First-principles data

Ba3SrY2Sb2O12 [R3, no. 146] by r2SCAN -> electronic permittivity 3.90, ionic permittivity 18.7, refractive index 1.97, birefringence 0.011, reflectance below the gap 0.107, electronic polarisability 34.7 Å³ per formula unit
Ca3ReO6 [P2_1/c, no. 14] by PBEsol+U -> electronic permittivity 6.58, ionic permittivity 17.8, refractive index 2.57, birefringence 0.491, reflectance below the gap 0.193, electronic polarisability 19.6 Å³ per formula unit
sodium hexanitroiridate(III) [R-3m, no. 166] by r2SCAN -> electronic permittivity 2.84, ionic permittivity 2.26, refractive index 1.68, birefringence 0.121, reflectance below the gap 0.065, electronic polarisability 24.3 Å³ per formula unit
Ba(BF4)F [Amm2, no. 38] by r2SCAN (remark: has imaginary modes) -> electronic permittivity 2.13, refractive index 1.46, birefringence 0.026, reflectance below the gap 0.035, electronic polarisability 6.28 Å³ per formula unit, highest polar longitudinal frequency 1164 cm-1
KAg3S2 [Fd-3m, no. 227] by r2SCAN (remark: has imaginary modes) -> electronic permittivity 5.39, ionic permittivity 3.67, refractive index 2.32, birefringence 0.000, reflectance below the gap 0.158, electronic polarisability 20.0 Å³ per formula unit
AgCu3In4Te8 [P1, no. 1] by r2SCAN and r2SCAN+rVV10 -> electronic permittivity 11.4, ionic permittivity 2.26, refractive index 3.38, birefringence 0.045, reflectance below the gap 0.295, electronic polarisability 91.0 Å³ per formula unit
BaNb2Xe5F22 [Fmmm] by HSE06 -> electronic permittivity 2.27, refractive index 1.51, birefringence 0.117, reflectance below the gap 0.041, electronic polarisability 41.4 Å³ per formula unit
Ba2AgCuSe2F2 [P-4m2, no. 115] by r2SCAN (remark: has imaginary modes) -> electronic permittivity 5.23, refractive index 2.29, birefringence 0.327, reflectance below the gap 0.153, electronic polarisability 24.1 Å³ per formula unit, highest polar longitudinal frequency 344 cm-1
Nb3V5O20 [P4, no. 75] by r2SCAN -> electronic permittivity 5.19, lowest optical vibration at Γ 63 cm⁻¹, highest vibration at Γ, with the longitudinal shift 1040 cm⁻¹, largest principal Born charge of V 8.85 e, largest principal refractive index 2.39
Cs3Y2Br9 [R-3c] by r2SCAN and r2SCAN+rVV10 -> electronic permittivity 3.12, ionic permittivity 3.78, refractive index 1.77, birefringence 0.005, reflectance below the gap 0.077, electronic polarisability 49.9 Å³ per formula unit
Ca2InIrO6 [P2_1/c, no. 14] by HSE06 -> electronic permittivity 5.14, refractive index 2.27, birefringence 0.101, reflectance below the gap 0.151, electronic polarisability 16.9 Å³ per formula unit
K4Nb2Si8O23 [P-1] by r2SCAN -> electronic permittivity 2.63, ionic permittivity 5.55, refractive index 1.62, birefringence 0.029, reflectance below the gap 0.056, electronic polarisability 45.1 Å³ per formula unit
indium metaphosphate [Cc, no. 9] by HSE06 -> electronic permittivity 2.49, refractive index 1.58, birefringence 0.020, reflectance below the gap 0.050, electronic polarisability 13.7 Å³ per formula unit
BiRhF6 [R-3, no. 148] by HSE06 -> electronic permittivity 3.03, refractive index 1.74, birefringence 0.062, reflectance below the gap 0.073, electronic polarisability 11.3 Å³ per formula unit
Zn3BeSe4 [I-42m] by r2SCAN -> electronic permittivity 6.18, ionic permittivity 2.89, refractive index 2.49, birefringence 0.013, reflectance below the gap 0.182, electronic polarisability 25.7 Å³ per formula unit
magnesium tetrachloroaluminate [C2/c, no. 15] by r2SCAN and r2SCAN+rVV10 -> electronic permittivity 2.61, ionic permittivity 1.43, refractive index 1.61, birefringence 0.042, reflectance below the gap 0.055, electronic polarisability 23.2 Å³ per formula unit
Ba2PtH6 [Cmce, no. 64] by r2SCAN -> electronic permittivity 5.71, ionic permittivity 8.01, refractive index 2.39, birefringence 0.356, reflectance below the gap 0.168, electronic polarisability 19.0 Å³ per formula unit
olivine-type Mg2GeSe4 by r2SCAN -> electronic permittivity 5.98, ionic permittivity 4.59, refractive index 2.45, birefringence 0.200, reflectance below the gap 0.176, electronic polarisability 25.1 Å³ per formula unit
SrGe7P12 [R-3, no. 148] by HSE06 -> electronic permittivity 10.8, refractive index 3.29, birefringence 0.259, reflectance below the gap 0.285, electronic polarisability 78.5 Å³ per formula unit
Ca2BiInO6 [P2_1/c, no. 14] by r2SCAN -> electronic permittivity 4.65, ionic permittivity 18.1, refractive index 2.16, birefringence 0.023, reflectance below the gap 0.134, electronic polarisability 17.3 Å³ per formula unit
half-Heusler DyNiBi by r2SCAN -> electronic permittivity 19.8, ionic permittivity 2.85, refractive index 4.45, birefringence 0.000, reflectance below the gap 0.401, electronic polarisability 13.7 Å³ per formula unit
A-type yttria [P-3m1, no. 164] by HSE06 -> electronic permittivity 3.90, refractive index 1.98, birefringence 0.048, reflectance below the gap 0.108, electronic polarisability 7.94 Å³ per formula unit; vs expt.: Y2O3 (Ia-3): electronic permittivity 3.7 (from n squared), refractive index 1.92 (mean index)
KInGe2O6 [C2/c, no. 15] by HSE06 -> electronic permittivity 3.14, refractive index 1.77, birefringence 0.028, reflectance below the gap 0.078, electronic polarisability 13.3 Å³ per formula unit
cubic strontium hafnate [Pm-3m, no. 221] by r2SCAN (remark: has imaginary modes) -> electronic permittivity 4.06, refractive index 2.02, birefringence 0.000, reflectance below the gap 0.113, electronic polarisability 8.43 Å³ per formula unit, highest polar longitudinal frequency 758 cm-1
CaYO(BO3) [Pnma, no. 62] by HSE06 -> electronic permittivity 3.01, refractive index 1.73, birefringence 0.045, reflectance below the gap 0.072, electronic polarisability 8.59 Å³ per formula unit
TiVF6 [Fm-3m, no. 225] by HSE06 -> electronic permittivity 4.46, refractive index 2.11, birefringence 0.000, reflectance below the gap 0.128, electronic polarisability 15.3 Å³ per formula unit
HfTi2O6 [C2/m] by HSE06 -> electronic permittivity 4.86, refractive index 2.20, birefringence 0.124, reflectance below the gap 0.141, electronic polarisability 13.9 Å³ per formula unit
Cd2SeS [P3m1] by r2SCAN and r2SCAN+rVV10 -> electronic permittivity 5.89, ionic permittivity 3.34, refractive index 2.43, birefringence 0.012, reflectance below the gap 0.173, electronic polarisability 15.8 Å³ per formula unit; vs expt.: Cd2SeS (alloy, P63mc): refractive index 2.35 (film, transmission)
KAg2SbS4 [I-42m, no. 121] by HSE06 -> electronic permittivity 5.46, refractive index 2.34, birefringence 0.211, reflectance below the gap 0.160, electronic polarisability 28.1 Å³ per formula unit
PbTiO4 [I4_1md, no. 109] by HSE06 -> electronic permittivity 5.81, refractive index 2.41, birefringence 0.221, reflectance below the gap 0.171, electronic polarisability 10.7 Å³ per formula unit
B1 potassium chloride by PBE -> electronic permittivity 2.28; vs expt.: electronic permittivity 2.1 (NaCl type, infrared reflectivity oscillator fit)
LaRhTe [F-43m, no. 216] by r2SCAN and r2SCAN+rVV10 -> electronic permittivity 14.9, ionic permittivity 7.23, refractive index 3.86, birefringence 0.000, reflectance below the gap 0.346, electronic polarisability 14.8 Å³ per formula unit